Calculated properties

| crystal | symmetry | case | method | remark | ω_max(Γ) [cm⁻¹] | expt. |
|---|---|---|---|---|---|---|
| MgAg2TiSe4 | I-4 | - | BEEF-vdW | without LO-TO splitting | 306 | - |
| Sm2Bi2Ti3O12 | I4/mmm | - | r2SCAN | has imaginary modes; without LO-TO splitting | 839 | - |
| orthorhombic ZnAu2Y2 | Cmmm | - | HSE06 | without LO-TO splitting | 178 | - |
| cubic CmPd2 | Fd-3m | - | HSE06 | not the ground state; without LO-TO splitting | 250 | - |
| monoclinic SnTiSr2O6 | C2/m | - | r2SCAN | without LO-TO splitting | 804 | - |
| scheelite calcium wolframate | - | +3% [001] uniaxial strain, lateral dimensions fixed | r2SCAN | without LO-TO splitting | 921 | unstrained CaWO4 (scheelite, I41/a): highest zone-centre phonon = 912 cm⁻¹ (quoted from earlier observation) |
| tetragonal Al3CoRhIr | P4mm | - | PET-OMat-S (machine-learned potential) | without LO-TO splitting | 410 | - |
| rutile-type zirconium(IV) oxide | - | - | rigid-ion Morse (force field) | without LO-TO splitting | 929 | ZrO2 (monoclinic, P21/c): highest zone-centre phonon = 757 cm⁻¹ (highest Raman-active mode, Raman spectroscopy) |
| monoclinic Ta3Nb2 | C2/m | - | r2SCAN | without LO-TO splitting | 179 | - |
| rhombohedral CdYNS | R-3m | at the lattice parameters of YZnNS | rVV10 | without LO-TO splitting | 349 | - |
| Co2(PO4)(OH) | Pnnm | - | r2SCAN+U | without LO-TO splitting | 3766 | - |
| rhombohedral Sc2AsSb | R-3m | - | SevenNet-l3i5 (machine-learned potential) | without LO-TO splitting | 210 | - |
| rhombohedral GaIn2Y2N5 | R-3m | at the lattice parameters of Sc2In2GaN5 | r2SCAN | without LO-TO splitting | 686 | - |
| hexagonal Ga2Co3Sr | P6/mmm | - | PET-OMat-S (machine-learned potential) | without LO-TO splitting | 282 | - |
| alpha-anhydrous magnesium sulfate | - | external pressure of 7.5 GPa | LDA | without LO-TO splitting | 1269 | MgSO4 (Pnma) at ambient pressure: highest zone-centre phonon = 1256 cm⁻¹ (powder, Raman spectroscopy) |
| rhombohedral Sn4CuPd2 | R-3m | +1.6% (10-10) biaxial strain | PBEsol | without LO-TO splitting | 207 | - |